Q: What does r²SCAN give for La4Ni2InGe4 (C2/m)?
A: The shear modulus G is 41.3 GPa, the modulus of elasticity in tension is 105 GPa, the Poisson ratio (ν) is 0.27, the theoretical density is 7.15 g cm⁻³, the B is 77.0 GPa and the universal anisotropy is 0.79.

Task: estimate the r²SCAN result for Sc3SbSe2 (R-3m).
Answer: shear modulus G 48 GPa and modulus of elasticity in tension 120 GPa

Q: What does r2SCAN+rVV10 give for GaTaF6 (P2/c)?
A: The shear modulus G is 8 GPa and the modulus of elasticity in tension is 21 GPa.

Q: What does r²SCAN give for hafnium digermanide (Fddd)?
A: The shear modulus G is 88.3 GPa, the modulus of elasticity in tension is 214 GPa, the Poisson ratio (ν) is 0.21, the theoretical density is 10.2 g cm⁻³, the B is 121 GPa and the universal anisotropy is 0.30.

Q: What does r2SCAN+rVV10 give for C16H15AgN4O3S (P-1)?
A: The shear modulus G is 4.4 GPa, the modulus of elasticity in tension is 11.8 GPa, the Poisson ratio (ν) is 0.33, the theoretical density is 1.78 g cm⁻³, the B is 10.7 GPa and the universal anisotropy is 4.6.

Q: What does r²SCAN give for Ag2BeSnS4 (I-42m)?
A: The shear modulus G is 22 GPa and the modulus of elasticity in tension is 60 GPa.

Q: What does r²SCAN give for Hg4ZnSe5 (R3m)?
A: The shear modulus G is 15 GPa and the modulus of elasticity in tension is 41 GPa.

Task: estimate the r2SCAN+U result for Na2CuTiO4 (C2/c).
Answer: shear modulus G 67 GPa and modulus of elasticity in tension 169 GPa

Task: estimate the r²SCAN result for Ba6Sc2Ga4O15 (P2/c).
Answer: shear modulus G 56 GPa and modulus of elasticity in tension 142 GPa

Q: What does r²SCAN give for CsCl-type ZrCu?
A: The shear modulus G is 40.3 GPa, the modulus of elasticity in tension is 109 GPa, the Poisson ratio (ν) is 0.36, the theoretical density is 7.40 g cm⁻³, the B is 126 GPa and the universal anisotropy is 0.19.
Measurements on ZrCu (amorphous) find a shear modulus of 31.3 GPa, a Young's modulus of 85.3 GPa (293 K), a Poisson's ratio of 0.39 (ultrasonic velocity) and a bulk modulus of 121.5 GPa (ultrasonic velocity). Measurements on ZrCu (amorphous, metallic glass) find a density of 7.33 g/cm³.

Task: estimate the r²SCAN result for TiRh5Zn2 (I4/mmm).
Answer: shear modulus G 102 GPa, modulus of elasticity in tension 265 GPa, Poisson ratio (ν) 0.30, theoretical density 10.5 g cm⁻³, B 219 GPa and universal anisotropy 0.86

Q: What does r²SCAN give for Ca2Ta2O7 (Fd-3m)?
A: The shear modulus G is 108 GPa, the modulus of elasticity in tension is 266 GPa, the Poisson ratio (ν) is 0.23, the theoretical density is 6.48 g cm⁻³, the B is 164 GPa and the universal anisotropy is 0.06.

Task: estimate the r²SCAN result for MoFe2Pt3 (P4/mmm).
Answer: shear modulus G 120 GPa, modulus of elasticity in tension 308 GPa, Poisson ratio (ν) 0.28, theoretical density 15.3 g cm⁻³, B 238 GPa and universal anisotropy 0.60

Q: What does r2SCAN+rVV10 give for C5H12CuN2O4 (P-1)?
A: The shear modulus G is 7.4 GPa, the modulus of elasticity in tension is 19.3 GPa, the Poisson ratio (ν) is 0.31, the theoretical density is 1.92 g cm⁻³, the B is 16.7 GPa and the universal anisotropy is 1.2.

Task: estimate the r²SCAN result for MgGeSe2 (P-3m1).
Answer: shear modulus G 37.6 GPa, modulus of elasticity in tension 94.2 GPa, Poisson ratio (ν) 0.25, theoretical density 4.82 g cm⁻³, B 63.4 GPa and universal anisotropy 0.39

Task: estimate the r2SCAN+rVV10 result for dibismuth tritelluride (P-3m1).
Answer: shear modulus G 15 GPa and modulus of elasticity in tension 37 GPa
As measured, Bi2Te3 (R-3m) has a shear modulus of 18 GPa (polycrystal, 300 K, resonant ultrasound) and a Young's modulus of 32.4 GPa (single crystal, bulk, nanoindentation).

Task: estimate the r²SCAN result for PdPo7O16 (C2).
Answer: shear modulus G 52 GPa and modulus of elasticity in tension 124 GPa

Task: estimate the r²SCAN result for La2Ag3Ga4Al (P-4m2).
Answer: shear modulus G 37.3 GPa, modulus of elasticity in tension 97.3 GPa, Poisson ratio (ν) 0.30, theoretical density 7.20 g cm⁻³, B 82.9 GPa and universal anisotropy 0.43

Task: estimate the r²SCAN result for La3AuAl3 (C2/m).
Answer: shear modulus G 20.3 GPa, modulus of elasticity in tension 53.8 GPa, Poisson ratio (ν) 0.32, theoretical density 6.12 g cm⁻³, B 48.2 GPa and universal anisotropy 1.8

Task: estimate the r²SCAN result for Ag5Au4Zn2 (P2/m).
Answer: shear modulus G 28 GPa and modulus of elasticity in tension 77 GPa

Task: estimate the r²SCAN result for Sr2Zn2SnSi (P-6m2).
Answer: shear modulus G 35.0 GPa, modulus of elasticity in tension 84.6 GPa, Poisson ratio (ν) 0.21, theoretical density 4.80 g cm⁻³, B 46.1 GPa and universal anisotropy 0.42

Q: What does r2SCAN+rVV10 give for Ca2IrAl (R3m)?
A: The shear modulus G is 11.6 GPa, the modulus of elasticity in tension is 31.4 GPa, the Poisson ratio (ν) is 0.35, the theoretical density is 4.38 g cm⁻³, the B is 26.6 GPa and the universal anisotropy is 2.3.

Q: What does r2SCAN+rVV10 give for MgCdTe2 (Pmn2_1)?
A: The shear modulus G is 12.8 GPa, the modulus of elasticity in tension is 34.8 GPa, the Poisson ratio (ν) is 0.36, the theoretical density is 4.79 g cm⁻³, the B is 40.3 GPa and the universal anisotropy is 0.23.

Q: What does r²SCAN give for neodymium orthoantimonate (C2/c)?
A: The shear modulus G is 73 GPa and the modulus of elasticity in tension is 188 GPa.

Q: What does r²SCAN give for Sc2ZnIn (P4/mmm)?
A: The shear modulus G is 44.3 GPa, the modulus of elasticity in tension is 112 GPa, the Poisson ratio (ν) is 0.26, the theoretical density is 5.52 g cm⁻³, the B is 77.8 GPa and the universal anisotropy is 2.3.

Q: What does r²SCAN give for Sr3Ga2S6 (C2/c)?
A: The shear modulus G is 21.3 GPa, the modulus of elasticity in tension is 54.1 GPa, the Poisson ratio (ν) is 0.27, the theoretical density is 3.63 g cm⁻³, the B is 39.3 GPa and the universal anisotropy is 0.65.

Task: estimate the r²SCAN result for Ti3InN (Cmmm).
Answer: shear modulus G 67.3 GPa, modulus of elasticity in tension 173 GPa, Poisson ratio (ν) 0.29, theoretical density 5.93 g cm⁻³ and B 136 GPa
Experimentally, Ti3InN (cubic, Pm-3m) has a density of 6.15 g/cm³ (X-ray density).

Task: estimate the r²SCAN result for Sc4NiIn3 (P4/mmm).
Answer: shear modulus G 42.5 GPa, modulus of elasticity in tension 108 GPa, Poisson ratio (ν) 0.27, theoretical density 5.86 g cm⁻³, B 79.6 GPa and universal anisotropy 0.52

Q: What does r²SCAN give for Hf2Pt9Al (P4/mmm)?
A: The shear modulus G is 103 GPa, the modulus of elasticity in tension is 271 GPa, the Poisson ratio (ν) is 0.32, the theoretical density is 18.9 g cm⁻³, the B is 248 GPa and the universal anisotropy is 0.43.

Q: What does r²SCAN give for Cs2PdF6 (Fm-3m)?
A: The shear modulus G is 7.3 GPa, the modulus of elasticity in tension is 19.2 GPa, the Poisson ratio (ν) is 0.32, the theoretical density is 4.41 g cm⁻³, the B is 17.5 GPa and the universal anisotropy is 0.01.

Task: estimate the r²SCAN result for GaNbF6 (P312).
Answer: shear modulus G 3.3 GPa, modulus of elasticity in tension 9.0 GPa, Poisson ratio (ν) 0.37, theoretical density 3.25 g cm⁻³, B 9.2 GPa and universal anisotropy 11

Q: What does r²SCAN give for Heusler LaCu2In?
A: The shear modulus G is 23.9 GPa, the modulus of elasticity in tension is 65.1 GPa, the Poisson ratio (ν) is 0.36, the theoretical density is 7.86 g cm⁻³, the B is 79.0 GPa and the universal anisotropy is 0.91.